Computed values

Q: What does PBEsol give for Hf3C2N (P-3m1)?
A: The computed band gap is 0.00 eV.

Task: estimate the r²SCAN+U result for Mg₂ScMoO₆ (#1).
Answer: C24 -4.8 GPa, C25 4.6 GPa, C26 -4.1 GPa, C34 -0.6 GPa, C35 -4.8 GPa and C36 -2.7 GPa

Q: What does r²SCAN+rVV10 give for C8H8Cu3Na2O16 (P-1)?
A: The dE_g/dP is 25.4 meV/GPa, the computed dE_g/d ln V is -0.43 eV, the computed derivative of the smallest direct gap with respect to ln V is -0.40 eV, the logarithmic volume derivative of the magnetic moment is 0.04 and the K is 16.7 GPa.

Task: estimate the DD-RSH-CAM result for Hf₂TiS₆ (#164) ((0001)-plane biaxial strain: -2%).
Answer: computed band gap 1.25 eV

Q: What does r2SCAN give for Y₅GeSe₄ (#87)?
A: The d_NN(Y–Ge) is 2.81 Å and the d_NN(Y–Se) is 2.89 Å.

Q: What does r2SCAN give for SrIn5 (P6/mmm)?
A: The plasma frequency ω_p is 5.70 eV, the root mean square (RMS) electron velocity on the Fermi surface is 8.79 ×10⁵ m/s, the interconnect figure of merit ρλ is 14.5 ×10⁻¹⁶ Ω m², the minimum unscreened plasma frequency is 4.28 eV, the Drude plasma energy (maximum over directions) is 6.29 eV and the product of bulk resistivity and mean free path (ρ_0λ) along the optimal axis is 12.6 ×10⁻¹⁶ Ω m².

Task: estimate the r2SCAN result for Pt₆ZnGa (#123).
Answer: electric field gradient (EFG) V_zz at zinc nuclei 0.17 ×10²¹ V/m², asymmetry parameter of the electric field gradient at Zn 0.00, Zn NQCC (absolute value) 0.508 MHz, highest nuclear quadrupole resonance frequency of zinc 0.152 MHz, electric field gradient (EFG) V_zz at gallium nuclei -0.17 ×10²¹ V/m² and asymmetry parameter of the electric field gradient at Ga 0.00

Task: estimate the HSE06 result for Sr₂FePaO₆ (#225).
Answer: size of the largest magnetic moment inside any iron atomic sphere 4.05 μ_B

Task: estimate the HISS result for NaLiZnO2 (C2/m).
Answer: effective mass of electrons 0.44 m0

When Ti (P63/mmc) is measured, the band gap is 0 eV (a metal, no gap).
Task: estimate the PBEsol+DMFT result for Ti (#223).
Answer: computed band gap 0.00 eV

Task: estimate the r²SCAN+rVV10 result for PdIn10S10 (Pbam).
Answer: volume per atom 23.9 Å³/atom

Task: estimate the r²SCAN+rVV10 result for Ag₂MgAlTe₄ (#82).
Answer: interband imaginary permittivity ε″ at 3 eV 2.3 and interband imaginary permittivity ε″ at 5 eV 9.7

Task: estimate the r2SCAN result for RhPtZnGa (Pmmm).
Answer: volume-normalised absorption cross-section of a small spherical particle in water over 400–700 nm 17 μm²/μm³ and volume-normalised absorption cross-section of a small spherical particle in water over 700–1350 nm 5.8 μm²/μm³

Task: estimate the r²SCAN+rVV10 with HSE06 band edges result for P63mc BeO(0001)A on R3m MoS2(0001).
Answer: valence band offset of BeO with respect to MoS₂ -1.87 eV and conduction band offset of BeO with respect to MoS₂ 6.32 eV

Task: estimate the r2SCAN result for amorphous Ge30Se70 (remark: a learned potential made the glass).
Answer: ε_s 7.644

Q: What does r2SCAN give for ZnMnScS₄ (#74)?
A: The logarithmic volume derivative of the magnetic moment is 0.38 and the K is 81.5 GPa.

Q: What does r2SCAN give for BaGa2As2O7 (R32)?
A: The crystallographic density D_x is 4.31 g cm⁻³, the decomposition energy ΔE_d (compound minus competing phases) is 0 meV atom⁻¹ and the cohesive energy of the solid is 4.80 eV per atom.

Q: What does HSE06 give for the (112̄0) face of In₂Al₂P₃As (#156) (film thickness 8.1 Å)?
A: The E_surf is 0.65 J/m².

Q: What does r²SCAN+rVV10 shifted to the HSE06 gap give for La₂CuScTe₅ (#36)?
A: The refractive index in the long-wavelength limit is 3.46, the electronic contribution to the dielectric constant is 12.0, the real part of the complex refractive index at 589 nm is 4.08, the Δn (long-wavelength limit) is 0.028, the birefringence at 589 nm is 0.499 and the threshold energy for direct absorption of 1 per micrometer is 0.99 eV.

Measurements on FeVO3 (phase not stated) find a saturation moment per atom of 0.03 μB (4.2 K, at 11 kG, weak net moment, vibrating coil magnetometer).
Task: estimate the r2SCAN result for FeVO3 (Pna21).
Answer: largest site-resolved magnetic moment 3.55 μ_B, net magnetization 0.00 T and FM stabilisation energy against the most favourable competing order -145 meV per magnetic atom

Task: estimate the r²SCAN+rVV10 result for CsErS2 (R-3m) (at 300 K).
Answer: cubic anharmonicity of the forces at classical thermal amplitudes as a percentage of the harmonic term 20, 100 × τ_4ph⁻¹/τ_total⁻¹ for heat-carrying modes 13 and percentage contribution of tunneling to thermal conductivity 1

Task: estimate the r2SCAN result for La₅As₄S (#71).
Answer: rigidity modulus 44 GPa and Young modulus 109 GPa

Task: estimate the r²SCAN+rVV10 result for CsTlCdBr₄ (#11).
Answer: energy above hull (E_hull) 44 meV atom⁻¹, cohesive energy of the solid 2.78 eV per atom, crystallographic density D_x 5.13 g cm⁻³ and formation energy with SOC -1.270 eV per atom

Q: What does r2SCAN give for Mg₃Rh₃Ge (#166)?
A: The interband imaginary permittivity ε″ at 3 eV is 8.7 and the interband imaginary permittivity ε″ at 5 eV is 8.4.

Q: What does r2SCAN give for Ca₃MgH₂ (#63)?
A: The volume per atom is 24.2 Å³/atom.

Task: estimate the r²SCAN+D4 result for Nd₇O₈Te₂ (#107).
Answer: exfoliation energy 46.1 meV Å⁻² and exfoliation energy E_exf (dispersion term omitted) 40.5 meV Å⁻²

Task: estimate the r²SCAN+rVV10 result for CsCeSeF₂ (#63).
Answer: computed E_g (insulating spin channel) 2.35 eV

Q: What does r2SCAN give for the (10-11) surface of Sr4PbO6 (R-3c)?
A: The E_surf is 0.95 J/m².

Task: estimate the r2SCAN result for Ba6Rh2Ag (P-31m).
Answer: rigidity modulus 7.4 GPa, Young modulus 19.4 GPa, ν 0.31, crystallographic density D_x 4.68 g cm⁻³, K 16.9 GPa and universal anisotropy index A^U 0.46

When BiPO4 (P21/m) at ambient pressure is measured, the volume is 13.44 Å³/atom (diffraction).
Q: What does r²SCAN+D4 give for BiPO₄ (#63) (8 GPa)?
A: The volume per atom is 12.3 Å³/atom.

Q: What does r²SCAN+rVV10 give for LiOsCl₆ (#12)?
A: The average on-site plus induced spin moment μ_s per Os is 3 μ_B.

Q: What does PBEsol+DMFT at 600 K give for KBa₂RuNb₂O₉ (#164)?
A: The proportion of states on the magnetic ions at the poorer edge of the DMFT band gap, defined as 0 if the gap is absent or set by a broad band is 0.00 %.